DFT results

orthorhombic NiSO4 (nickel sulfate) (space group Cmcm), calculated at 300 K
functional: r2SCAN+U
force from third-order IFCs as % of that from second-order IFCs at classical thermal displacements: 12
percentage share of four-phonon interactions in the scattering of heat-conducting phonons: 8
off-diagonal contribution to lattice thermal conductivity in percent: 2

MnNi12Sn3 (space group P4/mmm)
functional: r2SCAN
ρλ product along the least favorable axis: 27.5 ×10⁻¹⁶ Ω m²
transport spin polarization Pt: 50 %

AgRhSr4, slab cut parallel to the (010) plane, thickness ≈ 14 Å, indices referred to the ordered cell, Ba substituted for the outermost Sr
functional: HSE06
computed electronic band gap: 0.00 eV

orthorhombic MoWSe4 (space group Cmm2)
functional: vdW-DF-cx
computed electronic band gap: 0.99 eV
experimental value: Mo0.5W0.5Se2 (monolayer, P63/mmc): optical gap = 1.65 eV (monolayer, 12 K, photoluminescence)

L12 GaFe3, (001) plane strained biaxially by +2%, remaining dimensions unchanged
functional: PBEsol
net spin moment: 1.74 Bohr magnetons per atom

tetragonal Al4CuCo2Ru (space group I4/mmm), +1.5% (001) biaxial strain
functional: r2SCAN
density of states N(E) averaged over approximately EF ± 0.2 eV: 0.410 states/eV per atom
ΔE vs. the undeformed cell: 3.844 meV per atom
average in-plane stress (σxx + σyy)/2 (tensile > 0): 3.095 GPa

ilmenite sodium bismuthate (space group R-3), calculated at 600 K
functional: r2SCAN
lattice thermal conductivity along the a axis: 3.1 W m-1 K-1
κL along b: 3.1 W m-1 K-1
lattice thermal conductivity along the c axis: 1.2 W m-1 K-1

rhombohedral Hf3Sc3MnN8 (space group R-3m)
functional: r2SCAN
D(EF): 0.11 per eV per atom

tetragonal ZnNi3Pa2Ge4 (space group P-4m2), XPS Ni 2p signal, reference: NiAl, in space group 221
functional: r2SCAN
XPS binding energy referenced to EF: 852.96 eV
binding energy shift ΔEB: 0.16 eV
initial-state shift: 0.27 eV
relaxation contribution to the binding energy shift: -0.11 eV

3R-gallium selenide
functional: r2SCAN+rVV10
specific heat (300 K): 0.317 J/(g K)

α-alumina, point defect Si_Al
functional: HSE06
remark: some electrons of Si_Al(-2) may be the host's own; some electrons of Si_Al(-3) may be the host's own
(3-/2-) triple acceptor level above the valence band: 7.89 eV
(3-/2-) triple acceptor level below the conduction band: 0.22 eV

tetragonal Al4ZnCu15 (space group P4/mmm)
functional: r2SCAN
L* value: 79
a* value: 28
b*: 8
C*ab: 29

wurtzite aluminum nitride (space group P63mc), Sc_Al-Zr_Al associate
functional: HSE06
(0/1+) donor level above the valence band: 4.35 eV
(0/1+) donor level below the conduction band: 1.25 eV
(1-/0) acceptor level above the valence band: 4.82 eV
(1-/0) acceptor level below the conduction band: 0.78 eV

Cs2UOI5 (space group I4mm)
functional: HSE06
computed electronic band gap: 2.76 eV

orthorhombic Ir2NbScSb2 (space group Pmn21)
functional: HSE06
computed min. direct gap: 1.46 eV
computed band-gap energy (incl. SOC): 0.93 eV
computed minimum direct band gap with spin-orbit coupling: 1.38 eV

amorphous Hf16.67O66.67Si16.67, point defect H_O
functional: HSE06
remark: this method failed its lab check; a learned potential made the glass
site-to-site spread (1σ) of the (+1/0) transition level above the valence band maximum: 0.46 eV
site-to-site spread (1σ) of the (0/-1) transition level above the valence band maximum: 0.52 eV
site-to-site spread (1σ) of the (+1/-1) transition level above the valence band maximum: 0.38 eV

cubic NiSr2O4 (210) surface (space group Fd-3m), top layer Ni, then O
functional: r2SCAN
workfunction: 4.04 eV

cubic yttrium oxide (space group Ia-3), O_i-O_i associate
functional: HSE06
remark: O_i–O_i(-4) is lower with its parts further apart
metastable (4-/3-) transition level above the valence band: 2.45 eV
metastable (4-/3-) transition level below the conduction band: 3.21 eV

orthorhombic Ag2YF5 (space group Pnma)
functional: r2SCAN
energy offset between the first and second valence bands: 0.00 eV

indium monoselenide (0001) (R3m)/TiP2S6(110) (Fdd2)
functional: r2SCAN+rVV10
work of interfacial separation: 0.146 J m⁻²
closest atomic contact across the interface: 3.46 Å
potential step due to the interface dipole: -0.174 eV

hexagonal Al3CuTb3Ge2 (space group P-62m)
functional: r2SCAN
avg. Bader vol. (Tb): 17.6 Å^3
avg. Bader vol. (Cu): 21.3 Å^3
avg. Bader vol. (Al): 15.4 Å^3
avg. Bader vol. (Ge): 28.3 Å^3

Na3Np2TaN6 (space group C2/m)
functional: r2SCAN
formation energy: -1.11 eV/atom

cubic BiAuPdCa (space group F-43m)
functional: r2SCAN
computed electronic band gap: 0.00 eV

monoclinic NpCa2Na3S6 (space group C2/m)
functional: r2SCAN
local magnetic moment on Np: 2.38 μB